First-principles data

* cubic SnAg2Sb (No. 225): AM05 average DOS within approximately ±0.2 eV of the Fermi level 0.329 states/eV per atom, mean Fermi velocity ⟨vF⟩ 11.67 10⁵ m/s
* rock-salt TaC, under +2.25% shear between [001] and [110]: r²SCAN average DOS within approximately ±0.2 eV of the Fermi level 0.302 states/eV per atom, mean Fermi velocity ⟨vF⟩ 9.854 10⁵ m/s, Drude plasma energy ħω_p averaged over directions 8.463 eV, directionally averaged resistivity–mean free path product 6.948 10⁻¹⁶ Ω m², strain energy Es 3.500 meV atom⁻¹, shearing stress (τ) 4.532 GPa; vs measured: unstrained TaC (Fm-3m): plasma energy = 7.9 eV (fit to optical phase data)
* tetragonal FeMn2Si (No. 123): PBEsol+SOC average DOS within approximately ±0.2 eV of the Fermi level 0.944 states/eV per atom, largest single-site spin moment (m_max) 1.991 μ_B, largest absolute orbital contribution to an atom's magnetic moment 0.042 μ_B
* tetragonal GaHf2Sb3 (No. 115), in the unit cell of Hf2SnSb3: PBEsol average DOS within approximately ±0.2 eV of the Fermi level 0.453 states/eV per atom, Drude plasma energy ħω_p averaged over directions 3.630 eV, intraband plasma frequency ωp (E ∥ ab) 4.129 eV, directionally averaged resistivity–mean free path product 20.77 10⁻¹⁶ Ω m², (ρλ)_ab 16.26 10⁻¹⁶ Ω m²
* (100) tetragonal MoTi4 surface (No. 87), film thickness 7.2 Å: r2SCAN+rVV10 average DOS within approximately ±0.2 eV of the Fermi level 1.361 states/eV per atom
* monoclinic HfSTe (No. 12): r²SCAN average DOS within approximately ±0.2 eV of the Fermi level 0.108 states/eV per atom
* (110) tetragonal Pt8Ru surface (No. 139), film thickness 11.7 Å: HISS average DOS within approximately ±0.2 eV of the Fermi level 0.834 states/eV per atom
* orthorhombic AuSi (No. 71): AM05 average DOS within approximately ±0.2 eV of the Fermi level 0.274 states/eV per atom, mean Fermi velocity ⟨vF⟩ 7.624 10⁵ m/s
* Ta2Si3C4Ge (I-4m2), -3% biaxial strain in the (110) plane: optB88-vdW average DOS within approximately ±0.2 eV of the Fermi level 0.557 states/eV per atom
* tetragonal Au3Ti2Ca (No. 123): r²SCAN average DOS within approximately ±0.2 eV of the Fermi level 0.770 states/eV per atom, spin polarisation in the vicinity of the Fermi level 15.97 %, largest single-site spin moment (m_max) 0.846 μ_B
* W2VS5Te (P3m1), on the lattice of W2ZrS5Te: HSE06+D3(BJ) average DOS within approximately ±0.2 eV of the Fermi level 0.061 states/eV per atom, spin polarisation in the vicinity of the Fermi level 53.32 %, largest single-site spin moment (m_max) 1.218 μ_B
* cubic RuZrLiAs (No. 216), in the unit cell of LiZrRuSb: SCAN+rVV10 average DOS within approximately ±0.2 eV of the Fermi level 0.071 states/eV per atom